Computed values

formula  symmetry  case  theory  remark  result  measured
Ti12Ga3Sn  Pmmm  -  r2SCAN meta-GGA  -  net magnetic moment μ 0.00 μB per atom  -
CsLa₂CuSe₄  Cmcm, #63  -  r²SCAN+rVV10  -  highest phonon frequency ω_max 219 cm⁻¹; maximum longitudinal phonon frequency at the Gamma point 219 cm⁻¹; average phonon frequency 114 cm⁻¹; T_D derived from the average phonon frequency 219 K; width of the widest forbidden frequency range between phonon bands 0 cm⁻¹; vibrational zero-point energy 21.2 meV/atom  -
Ca2Au2AsP  P-6m2  -  r2SCAN meta-GGA  -  density of states at the Fermi level with spin-orbit coupling 0.03 per eV per atom  -
BaYBO4  P21/m  -  HSE06 hybrid DFT  -  theoretical bandgap energy 6.21 eV  -
Ge2SeS  P21/m  -  r²SCAN+rVV10  -  energy above the hull (EAH) 30 meV/atom; energy of cohesion 3.72 eV/atom; ρ 4.76 g/cm3  -
film of Pnma Ir₂Si(001) on I4̄2d ZnCN₂(110)  -  -  r²SCAN+rVV10 with HSE06 band edges  this method failed a lab check: a barrier's change between two metals on one substrate  electron barrier height 2.80 eV; hole barrier height 2.12 eV  -
Ca₆GaN₅  P6₃/mcm, #193  Mg_Ga center  HSE06 hybrid DFT  further charges may be stable  E(0/-) - E_VBM 0.52 eV; E_CBM - E(0/-) 1.11 eV  -
MgCdTe₂  Amm2, #38  -  r²SCAN+rVV10 shifted to the HSE06 gap  -  refractive index at 589 nm for light polarized along a 2.74; refractive index n_b at 589 nm 2.73; refractive index n_c at 589 nm 2.70  -
Gd2H2BrCl3  P3m1  -  r²SCAN+rVV10  -  ΔE_f -2.00 eV/atom  -
Sr₄BiSbO  I4mm, #107  -  r²SCAN+SOC  The undoped crystal's own electrons and holes change the coefficient by 10 μV/K or more up to 10¹⁸ per cm³ at 900 K, and the second set's often at heavier doping and lower temperature too. Those values hang on the gap, and on giving electrons and holes the same relaxation time. r2SCAN usually makes a gap too narrow. HSE06 gives these bands a gap of 1.11 eV  undoped electrical conductivity over relaxation time at 600 K 0.00030 ×10¹⁸ per Ω m s; undoped electrical conductivity over relaxation time at 900 K 0.012 ×10¹⁸ per Ω m s  -
6H-CaAlSi  P6₃/mmc, #194  -  r2SCAN meta-GGA  metallic, and in good metals electrons carry most of the heat  Pugh ratio (K/G) 1.38; longitudinal sound velocity 7.05 km/s; transverse sound velocity 4.28 km/s; mean sound speed 4.73 km/s; T_Debye 500 K; minimum lattice thermal conductivity κ_min 1.1 W/(m·K)  -
Pt₇InSb₂  I4/mmm, #139  -  r2SCAN meta-GGA  -  absolute value of eQV_zz/h at the antimony nucleus 50.6 MHz; highest zero-field quadrupole resonance frequency of the Sb nuclei 15.2 MHz  -
SrAg₂GeSe₂S₂  C2, #5  -  r²SCAN+SOC  The undoped crystal's own electrons and holes change the coefficient by 10 μV/K or more up to 10¹⁸ per cm³ at 900 K, and the second set's often at heavier doping and lower temperature too. Those values hang on the gap, and on giving electrons and holes the same relaxation time. r2SCAN usually makes a gap too narrow. HSE06 gives these bands a gap of 1.09 eV  conductivity-to-relaxation-time ratio (undoped, most conductive direction, 300 K) 1.2e-05 ×10¹⁸ per Ω m s; conductivity-to-relaxation-time ratio (undoped, most conductive direction, 600 K) 0.011 ×10¹⁸ per Ω m s; conductivity-to-relaxation-time ratio (undoped, most conductive direction, 900 K) 0.15 ×10¹⁸ per Ω m s; undoped electrical conductivity normalised by relaxation time τ (second principal axis, 300 K) 9.6e-06 ×10¹⁸ per Ω m s; undoped electrical conductivity normalised by relaxation time τ (second principal axis, 600 K) 0.0094 ×10¹⁸ per Ω m s; undoped electrical conductivity normalised by relaxation time τ (second principal axis, 900 K) 0.12 ×10¹⁸ per Ω m s  -
C₈H₁₈N₄O₅  C2, #5  -  HSE06 hybrid DFT  -  theoretical bandgap energy 5.20 eV  -
C₈H₁₂Cl₆CuN₄S₂  P1̄, #2  -  r²SCAN+rVV10  -  net magnetic moment μ 0.00 μB per atom  -
Ti6CrOsRu4  Immm  -  PET-OMat-S (machine-learned potential)  -  bulk elastic modulus 199 GPa  -
Pb₃HgSTe₃  R3m, #160  -  r2SCAN meta-GGA  doubtful: the gap is so narrow that the bands may be inverted  effective mass of electrons 0.19 m0  -
Hf₂TaSe₄Te₂  P3m1, #156  +1% uniaxial strain along [1-100], other dimensions held  HSE06+D3(BJ)  -  electronic density of states near the Fermi level (within about 0.2 eV) 0.302 states/eV per atom; strain energy per atom 0.808 meV/atom; uniaxial stress (+ tensile, − compressive) 1.134 GPa  -
Mg₂PdZn₅  I4/mmm, #139  -  r2SCAN meta-GGA  metallic, and in good metals electrons carry most of the heat  Pugh ratio (K/G) 4.69; longitudinal sound velocity 4.10 km/s; transverse sound velocity 1.67 km/s; mean sound speed 1.89 km/s; T_Debye 227 K; minimum lattice thermal conductivity κ_min 0.67 W/(m·K)  -
Gd₃SbO₃  C2/m, #12  -  r²SCAN and PBEsol  -  low-frequency dielectric constant 30.8  -
RhAl₃  P4/nmm, #129  -  r2SCAN meta-GGA  -  atomic volume 14.9 Å³ per atom  -
SiC  P-4m2  -  MEAM (force field)  -  atomic volume 10.4 Å³ per atom  SiC (R3m): volume = 10.35 Å³/atom (diffraction)
Ti₃NiIr₂GaAl₂  Amm2, #38  (0 1 1) facet, outermost layer a half-occupied layer of Ga, subsurface TiNiAl  r2SCAN meta-GGA  -  electron work function 4.49 eV  -
Y6SbP3Se2  C2/m  -  r2SCAN meta-GGA  -  electronic DOS at the Fermi energy 0.31 per eV per atom  -
Y5AgSe4  C2/m  -  r2SCAN meta-GGA  -  bulk elastic modulus 74 GPa  -
CuCoO₂ delafossite  -  -  r²SCAN+U  -  net magnetic moment μ 0.00 μB per atom  -
B₆AlP₅As₂  R3m, #160  -  r2SCAN meta-GGA  -  atomic volume 13.2 Å³ per atom  -
CrFe7  I4/mmm  -  r2SCAN meta-GGA  -  Cr 3d partial density of states at the Fermi level per eV per Cr atom 0.54; Fe 3d partial density of states at the Fermi level per eV per Fe atom 0.38  -
Co₆NiPd  Pm, #6  Pm order with 67% unlike pairs  EAM (force field)  -  bulk elastic modulus 180 GPa  -
Rb2Li2GeO4  P-1  -  r2SCAN meta-GGA  -  rubidium phonon band centre 85 cm⁻¹; lithium phonon band centre 443 cm⁻¹; germanium phonon band centre 289 cm⁻¹; oxygen phonon band centre 402 cm⁻¹  -
In₇Sn₂  P3̄1m, #162  -  r2SCAN meta-GGA  -  density of states at the Fermi level with spin-orbit coupling 0.50 per eV per atom  -
Hg₄TeSe₃  Pm, #6  -  HSE06+D3(BJ)  doubtful  directionally averaged hole effective mass (harmonic mean) 0.197 m0  -